{"compound": "La₄Pd₃Ge", "space_group": "Pmm2, #25", "method": "DFT (r2SCAN)", "resistivity–mean free path product along the worst axis [×10⁻¹⁶ Ω m²]": 66.5}
{"compound": "non-crystalline In₁₆S₁₁Se₇₃", "method": "r2SCAN+rVV10", "remark": "a learned potential made the glass", "gravimetric density [g/cm^3]": 4.551, "modulus of elasticity in tension [GPa]": 18.778, "mean number of nearest neighbours": 2.692, "mean nearest-neighbour bond distance [Å]": 2.526, "formation energy [eV per atom]": -0.150}
{"compound": "CaFe7O12", "space_group": "Im-3", "system": "on the lattice of CaZn7O12", "method": "hybrid DFT (HSE06)", "magnetic moment [μB/atom]": 1.40}
{"compound": "Li₂Sn", "space_group": "Cmcm, #63", "method": "DFT (r2SCAN)", "volume [Å³/atom]": 18.6}
{"compound": "Cu4HfSe4", "space_group": "I-42m", "method": "DFT (r2SCAN)", "in-plane (ab) electron effective mass [m₀]": 0.27, "electron effective mass along c [m₀]": 0.69}
{"compound": "Rb2TeS4", "space_group": "C2/m", "method": "r2SCAN+rVV10", "mean Bader atomic volume of rubidium [Å^3]": 26.9, "mean Bader atomic volume of tellurium [Å^3]": 33.4, "mean Bader atomic volume of sulfur [Å^3]": 28.6}
{"compound": "Ti₂Si", "space_group": "I4/mcm, #140", "method": "hybrid DFT (HSE06)", "E_form [eV per atom]": -0.75}
{"compound": "hexagonal WSi2", "space_group": "P6222", "measured": "WSi2 (I4/mmm): highest zone-centre phonon = 450 cm⁻¹ (film, Raman scattering)", "method": "PET-MAD-S 1.6 (machine-learned potential)", "remark": "without LO-TO splitting", "maximum zone-center phonon frequency (no LO-TO splitting) [cm^-1]": 431}